Calculated properties

Calculations on β-MoB2 (space group R-3m) with PBEsol+DMFT yield an electronic heat capacity coefficient of 2.388 mJ/(mol K²). As measured, MoB2 (phase not stated) has a Sommerfeld coefficient of 3.39 mJ/(mol K²).

With r2SCAN+rVV10, we obtain for NbTe5 (space group Cmcm) an E above hull of 62 meV/atom, a cohesive energy Ec of 3.47 eV per atom, a DOS(EF) of 0.40 per eV per atom, a bare linear specific-heat coefficient γb of 5.58 mJ/(mol K²), a D_calc of 6.27 g/cm^3 and a formation energy E_f calculated with spin–orbit coupling (SOC) of -0.253 eV per atom.

With r2SCAN+rVV10, we obtain for amorphous Sn34Al32In20Ga14 oxide (remark: a learned potential made the glass) a phonon entropy Sph (T = 300 K) of 2.16 k_B per atom and a zero-point energy (ZPE) of 74.4 meV/atom.

Calculations on PdS (space group #131) with PBEsol yield a mean coefficient of linear thermal expansion at T = 300 K of 3.435 ppm/K, an overall Grueneisen parameter (T = 300 K) of 0.553, a heat capacity at constant pressure (300 K) of 43.80 J/(mol K) and a 298.15 K entropy of 56.08 J/(mol K). In experiments on PdS (P42/m), the heat capacity is 43.64 J/(mol K) (298.15 K, adiabatic) and the standard entropy is 46 J/(mol K) (298 K).

Calculations on CaRhIn2 (space group #63) with PBEsol+DMFT yield an electronic heat capacity coefficient of 4.928 mJ/(mol K²).

With r²SCAN, we obtain for BaSr4Au2O8 (space group I4/mmm) a CV,m at 50 K of 81 J/(mol K), a CV,m at 100 K of 172 J/(mol K), a CV,m at 200 K of 273 J/(mol K), a CV,m at 298 K of 318 J/(mol K), a CV,m at 600 K of 358 J/(mol K) and a CV,m at 1000 K of 368 J/(mol K).

Calculations on CoNiP (space group #129) with PBEsol+DMFT yield an electronic heat capacity coefficient of 2.316 mJ/(mol K²).

With r²SCAN, we obtain for Sr4RhAg3 (space group Pmm2) an E above hull of 21 meV/atom, a cohesive energy Ec of 2.91 eV per atom, a DOS(EF) of 0.54 per eV per atom, a bare linear specific-heat coefficient γb of 10.16 mJ/(mol K²) and a D_calc of 5.39 g/cm^3.

With r²SCAN, we obtain for Ti4AuGaC2 (space group #187) an E above hull of 27 meV/atom, a cohesive energy Ec of 5.82 eV per atom, a DOS(EF) of 0.58 per eV per atom, a bare linear specific-heat coefficient γb of 10.88 mJ/(mol K²), a D_calc of 7.29 g/cm^3 and a formation energy E_f calculated with spin–orbit coupling (SOC) of -0.796 eV per atom.

Calculations on AgCuIn2Te4 (space group #121) with r2SCAN+rVV10 yield a CV,m at 50 K of 98.4 J/(mol K), a CV,m at 100 K of 158.4 J/(mol K), a CV,m at 200 K of 187.2 J/(mol K), a CV,m at 298 K of 193.6 J/(mol K), a CV,m at 600 K of 198.4 J/(mol K) and a CV,m at 1000 K of 199.2 J/(mol K).

Calculations on YNiSi2 (space group #63) with r2SCAN, harmonic yield a r2SCAN first phonon gap ω_top/ω_bottom (no gap = 1) of 1.09, a r2SCAN ZPE of 44.1 meV/atom and a r²SCAN-calculated S_vib at 298 K of 102.0 J/(mol K).

Calculations on V2ReRu (space group #123) with r²SCAN yield an E above hull of 5 meV/atom, a cohesive energy Ec of 6.18 eV per atom, a DOS(EF) of 0.84 per eV per atom, a bare linear specific-heat coefficient γb of 7.88 mJ/(mol K²), a D_calc of 11.88 g/cm^3 and a formation energy E_f calculated with spin–orbit coupling (SOC) of -0.367 eV per atom.